Compound & Symmetry & System & Functional & Remark & Result & experiment \\
\hline
GaN & - & - & r2SCAN meta-GGA & - & computed band gap 2.31 eV & band gap 3.34 eV \\
ZnAu$_6$Mg$_2$ & P4$_2$/mnm, tetragonal & - & r2SCAN meta-GGA & - & states at the Fermi level per eV per atom of its element (Au 5d) 0.053; states at the Fermi level per eV per atom of its element (Zn 3d) 0.005 & - \\
MnZr$_2$Sc & I4/mmm, tetragonal & - & r2SCAN meta-GGA & - & largest spin moment within a sphere 4.00 μB & - \\
CaBa$_2$B$_6$O$_{12}$ & R$\bar{3}$c, rhombohedral & - & r2SCAN meta-GGA & - & electronic permittivity 2.74; ionic permittivity 4.26; refractive index 1.66; birefringence 0.117; reflectance below the gap 0.061; electronic polarisability 23.0 Å³ per formula unit & - \\
Ga$_2$Ni$_4$Y$_2$Sr & C2/m, monoclinic & - & r2SCAN meta-GGA & - & elastic constant (C11) 116 GPa; elastic constant (C12) 59.3 GPa; elastic constant (C13) 61.0 GPa; elastic constant (C22) 163 GPa; elastic constant (C23) 76.3 GPa; elastic constant (C33) 142 GPa & - \\
MoAg$_2$O$_4$ & Cm, monoclinic & - & r2SCAN meta-GGA & - & energy above hull 52 meV/atom; cohesive energy 4.51 eV/atom; density 6.25 g/cm³ & MoAg2O4 (Fd-3m): density 6.18 g/cm³ \\
InZnSrBa & F$\bar{4}$3m, cubic & - & r2SCAN meta-GGA & - & states at the Fermi level 0.90 per eV per atom & - \\
CHCuN7 & P212121 & - & r2SCAN+rVV10 & - & hole mass (along c) 4.1 m_e; hole mass (along b) 4.3 m_e; hole mass (along a) 14 m_e & - \\
BeHgS$_2$ & I$\bar{4}$2d, tetragonal & - & HSE06 hybrid DFT & - & computed least direct gap 2.53 eV; density 5.94 g/cm³; energy above competing phases 39 meV/atom & - \\
H6Ni2Th & P-62m, #189 & - & r2SCAN meta-GGA & - & formation energy -0.10 eV/atom & - \\
zinc-blende BN & - & Be$_{B}$–Be$_{B}$ pair & r2SCAN meta-GGA & - & lowest energy found relative to the nearest pair (charge -2, 3.61 Å apart) -0.25 eV & - \\
VOF & P2$_1$/c, monoclinic & - & r2SCAN+U & - & magnetic moment 0.00 μB/atom & - \\
InZn$_2$AuSb$_8$ & P2$_1$, monoclinic & temperature: 300 & Boltzmann equation in r2SCAN & - & mean lattice thermal conductivity at 300 K by the Boltzmann equation in r2SCAN 2.58 W/(m K); lattice thermal conductivity in its worst direction at 300 K by the Boltzmann equation in r2SCAN 2.40 W/(m K); ratio of the best direction's lattice thermal conductivity to the worst's at 300 K by the Boltzmann equation in r2SCAN 1.17; mean width of the phonons, as a share of their frequency, at 300 K by the Boltzmann equation in r2SCAN 1.49 %; share of the lattice thermal conductivity that is tunnelling between modes at 300 K by the Boltzmann equation in r2SCAN 2.88 % & - \\
InScTe$_3$ & Cmc2$_1$, orthorhombic & evaluated at temperature T = 300 K & r2SCAN+rVV10 & - & lattice thermal conductivity 2.5 W/(m K); isotopically pure lattice thermal conductivity 2.6 W/(m K); lattice thermal conductivity in 100 nm grains 1.6 W/(m K); lattice thermal diffusivity 2.1 mm²/s; isochoric heat capacity 1.21 MJ/(m³ K); heat capacity weighted anharmonic linewidth percent of frequency 1.7 & - \\
Heusler MnRu$_2$Si & Fm$\bar{3}$m, cubic & - & PBE0 & - & lattice constant a 5.886 Å & a = 5.887 Å (powder) \\
Au5Zn & P4/mmm & - & r2SCAN meta-GGA & - & states at the Fermi level 0.26 per eV per atom & - \\
CHN5O3 & Cc & - & r2SCAN+rVV10 shifted to the HSE06 gap & - & refractive index at 589 nm (along c) 1.63; refractive index at 589 nm (along b) 1.80; refractive index at 589 nm (perpendicular to the bc plane) 1.95 & - \\
ReMg$_3$H$_7$ & P6$_3$/mmc, hexagonal & - & r2SCAN meta-GGA & - & shear modulus 49.8 GPa; Young's modulus 120 GPa; Poisson ratio 0.20; density 4.16 g/cm³; hydrostatic bulk modulus 66.1 GPa; universal anisotropy index 0.19 & - \\
Bi$_3$AsS$_6$ & Cmc2$_1$, orthorhombic & - & r2SCAN and r2SCAN+rVV10 & - & highest polar longitudinal frequency 359 cm-1 & - \\
VMg$_3$Cs$_2$F$_{12}$ & C2/m, monoclinic & - & HSE06 hybrid DFT & - & sizes of the largest moments within atomic spheres (V) 0.78 μB & - \\
Fe8Co7B2 & P4/mbm & - & r2SCAN meta-GGA & - & density 7.98 g/cm³; energy above competing phases 117 meV/atom; cohesive energy 4.98 eV/atom; states at Fermi level 0.40 per eV per atom & - \\
SrLi$_4$P$_2$ & R$\bar{3}$m, rhombohedral & Va$_{P}$ center, defect formation energy minimized over growth conditions & r2SCAN with HSE06 band edges & further charges may be stable & formation energy with Fermi level at valence band top (charge +3) -0.98 eV; formation energy with Fermi level at valence band top (charge +2) -1.22 eV; formation energy with Fermi level at valence band top (charge +1) -0.69 eV; formation energy with Fermi level at valence band top (charge 0) 0.93 eV & - \\
SrPb$_3$O$_4$ & Cmmm, orthorhombic & - & HISS & - & volume 17.4 Å³/atom & - \\
Bi$_{13}$O$_{20}$ & I23, cubic & - & r2SCAN meta-GGA & - & volume 16.7 Å³/atom & volume 16.32 Å³/atom (diffraction) \\
FeRu5Sn6 & C2/m & - & PBEsol+DMFT & - & largest lasting moment of a d shell in the paramagnet 2.595 μB; largest instantaneous moment of a d shell 2.774 μB & - \\
Ca3Au2Sn & P4/mmm & - & r2SCAN meta-GGA & - & electrons per atom (filled shells, Au 5d) 9.8; band centre from the Fermi level (filled shells, Au 5d) -4.68 eV; electrons per atom (filled shells, Sn 5s) 1.7; band centre from the Fermi level (filled shells, Sn 5s) -7.09 eV; electrons per atom (filled shells, Sn 5p) 3.5; band centre from the Fermi level (filled shells, Sn 5p) -1.90 eV & - \\
InSc$_4$C$_2$S(11$\bar{2}$0) surface & P$\bar{6}$m2, hexagonal & 8.4 Å thick film & r2SCAN meta-GGA & - & work function 3.27 eV & - \\
CsLiHgBr4 & P21/m & - & r2SCAN+rVV10 & - & volume 32.0 Å³/atom & - \\
Sc$_6$CP$_2$Se$_3$ & C2/m, monoclinic & - & r2SCAN meta-GGA & - & field gradient Vzz (C) -0.65 ×10²¹ V/m²; field gradient's asymmetry (C) 0.15; field gradient Vzz (P) -0.31 ×10²¹ V/m²; field gradient's asymmetry (P) 0.94 & - \\
ordered Ba$_{0.5}$Sr$_{0.5}$Al$_2$ & F$\bar{4}$3m, cubic & - & MS-PBEl & - & volume 24.9 Å³/atom & - \\
half-Heusler LiZnAs & F-43m & - & a learned potential, at 300 K with vibrations, on a structure that the potential relaxed and DFT didn't & - & volume at 300 K with vibrations by a learned potential 17.40 Å³ per atom & - \\
Y4ScS7 & Cm & - & r2SCAN meta-GGA & - & mean Bader charge (Y) 1.99 e; mean Bader charge (Sc) 1.81 e; mean Bader charge (S) -1.40 e & - \\